Compound; Symmetry; Case; Functional; Remark; Theoretical electronic band gap [eV]; experimental value
MnZrB₂O₆; R3̄; -; HSE06; -; 4.77; -
InSn2Se4; I-42d; -; HSE06; -; 0.00; -
C₂₆H₁₂Br₄FeO₂S₁₂; C2/c; -1% biaxial strain in the (001) plane; rVV10; -; 0.00; -
Sb₂CuTe₄; P3m1; -; r²SCAN; -; 0.00; -
Al₂Mg₅Ca₆Si₁₁O₃₆; P1; -; HSE06; -; 6.89; -
In₅AgSe₄S₄; P4̄2m; -; HSE06; -; 1.20; -
Ca2Cu2AsSb; P-6m2; -1.2% biaxial strain in the (10-10) plane; HSE06; doubtful; 0.25; -
SrHfN2; I-42d; -; HSE06; -; 3.22; -
ordered In₀.₇₅Al₀.₂₅P; P4̄m2; -; B1WC; -; 1.85; In0.75Al0.25P (alloy, P63mc): band gap 2.05 eV (nanostructure, 300 K, cathodoluminescence)
FrUSbO6; Imma; -; HSE06; -; 3.30; -
CdRb₂GeSe₄; I4̄; +4.5% shear strain between [100] and [001]; rVV10; -; 1.39; -
VCu₂Cs₂Te₄; C222; -; HSE06; -; 0.37; -
ordered AgGaTe₀.₅S₁.₅; C2; -; HSE06; -; 1.91; -
NpTlK₂O₆; Fm3̄m; -; HSE06; -; 2.62; -
Sr2Ti3O8; Pmmn; -; r²SCAN; -; 2.45; -
Al₂GaP₃; C222₁; -; CAM-B3LYP; -; 5.03; -
Cd3SnSe3Te; Amm2; -; PBEsol; -; 0.00; -
PdCo₃; Pm3̄m; -; PBEsol; -; 0.00; -
K2CuVCl6; C2; -; HSE06; -; 1.97; -
AlCaSr₂; P4mm; -; r²SCAN; -; 0.00; -
Hf₃SeS₅; R3; -; evGW0@r2SCAN; -; 2.14; Hf3SeS5 (alloy, P-3m1): band gap 1.73 eV (300 K, optical absorption edge)
RuCoHfSc; P4mm; -; r²SCAN; -; 0.00; -
K2MgSnO4; Pca21; -; HSE06; -; 4.42; -
ordered Sc₀.₂₅Ga₀.₂₅Al₀.₅N; Pm; -; DD-RSH-CAM; -; 4.79; -